Computed values

crystal & space group & case & observed & theory & remark & result \\
\hline
W$_{5}$Ti$_{3}$ & R32 & - & - & DFT (PBEsol) & - & bulk modulus B 232 GPa \\
Ca$_{2}$MgAsN & Ima2 & - & - & hybrid DFT (HSE06) & - & calculated E$_{g}$^dir 1.73 eV \\
Mo$_{2}$AsB & P-6m2 & on the lattice of Mo2AsP & - & DFT (r2SCAN) & - & resistivity ρ at 300 K 45 uOhm cm \\
4H-SrMnO3 & P63/mmc & - & volume 11.64 Å³/atom (diffraction) & r2SCAN+rVV10 & - & average volume per atom 11 Å3/atom \\
molybdenum(IV) selenide (MoSe$_{2}$) & - & two-dimensional crystal, -0.5% biaxial strain in its plane & - & Stillinger-Weber (force field) & - & lowest zone-center optical phonon frequency (negative if imaginary) 166.7 cm^-1 \\
TbBiTe$_{3}$ & R-3m & - & - & hybrid DFT (HSE06) & 4f levels left out & calculated E$_{g}$^dir 1.41 eV \\
HgSnSe3 & P3m1 & sheet, 3 layers & - & PBE+D3(BJ) & - & cleaving energy 0.4 J/m² \\
SrS$_{3}$O$_{10}$ & P1 & - & - & hybrid DFT (HSE06) & - & calculated energy gap 7.5 eV \\
Al$_{3}$AsO$_{6}$ & P2$_{1}$/m & - & - & r2SCAN+rVV10 & - & shear elastic modulus 90 GPa; Young modulus 222 GPa \\
Rb$_{2}$LiYBr$_{6}$ elpasolite & - & - & - & DD-r2SCANH with spin-orbit coupling & - & calculated energy gap 6.9 eV \\
hafnium titanate (HfTiO$_{4}$) & P-4m2 & at 12 GPa & - & DFT (PBEsol) & - & calculated direct gap E$_{g}$,dir 2.492 eV \\
Na$_{2}$Al$_{2}$O(BO$_{3}$)$_{2}$ & P-31c & - & - & hybrid DFT (HSE06) & - & calculated E$_{g}$^dir 6.14 eV \\
Cd4S3Se & P-43m & - & - & DFT (PBEsol) & without LO-TO splitting & highest phonon wavenumber at q = 0 (without LO–TO splitting) 277 cm^-1 \\
K$_{7}$NaO$_{4}$ & P-43m & - & - & DFT (PBE) & - & formation enthalpy -1.0 eV per atom \\
RbMgSF & P6$_{3}$mc & start: r²SCAN & - & G0W0 from r2SCAN & - & min. E$_{g}$^dir (G0W0, r2SCAN start) 5.99 eV; offset of the smallest direct gap above the band gap in G0W0 starting from r2SCAN 0.00 eV \\
Si$_{4}$GeC$_{3}$ & P-43m & - & - & PET-OMAD-S (machine-learned potential) & - & formation enthalpy 0.2 eV per atom \\
Li$_{4}$HCl$_{3}$ & Pm-3m & - & - & HSE06@PBE & - & calculated energy gap 6.0 eV \\
Ca2AgPCl2 & P63/mmc, no. 194 & - & - & r2SCAN+rVV10 & - & calculated Kane energy E$_{P}$ of the lowest direct interband transition 5.37 eV \\
OsBeSi & P4/nmm & - & - & DFT (r2SCAN) & - & theoretical density 10.82 g/cc; energy above the convex hull of competing phases 170 meV per atom; cohesive energy 5.87 eV per atom \\
magnesium boronitride (Mg$_{3}$BN$_{3}$) & P6$_{3}$/m & - & - & a learned potential, quasi-harmonic to first order, on a structure that the potential relaxed and DFT didn't & - & average linear thermal expansion coefficient at 300 K (machine-learning potential) 4.9 ppm/K; mean α$_{L}$ (ML potential, 300–1000 K) 7.1 ppm/K; Grüneisen parameter γ at 300 K (MLIP) 0.69; (∂P/∂T)_V at 300 K from a machine-learned interatomic potential 1.41 MPa/K; axial thermal expansivity along a at T = 300 K using a machine-learned force field 4.2 ppm/K; linear thermal expansion coefficient along the b axis at 300 K from a machine-learned potential 4.2 ppm/K \\
wurtzite gallium mononitride & - & at 12 GPa & GaN (P63mc) at ambient pressure: volume 11.52 Å³/atom (diffraction) & DFT (r2SCAN) & - & average volume per atom 11 Å3/atom \\
BeB$_{2}$O$_{4}$ & I-42d & - & - & DFT (r2SCAN) & - & formation enthalpy -2.6 eV per atom \\
Ni$_{11}$Fe$_{4}$S$_{16}$ & P-3m1 & double counting: fixed, kelvin: 600 & - & PBEsol+DMFT at 600 K with a fixed double counting, paramagnetic & - & paramagnetic DMFT band gap 0.0 eV; DMFT long-time local moment along one axis in the paramagnetic state, maximum over sites 2.8 Bohr magnetons; highest DMFT-calculated instantaneous local moment along the quantization axis 3.00 Bohr magnetons \\
ZrGeC$_{2}$ & R3m & - & - & DFT (r2SCAN) & - & conduction-band effective mass 0.43 mₑ \\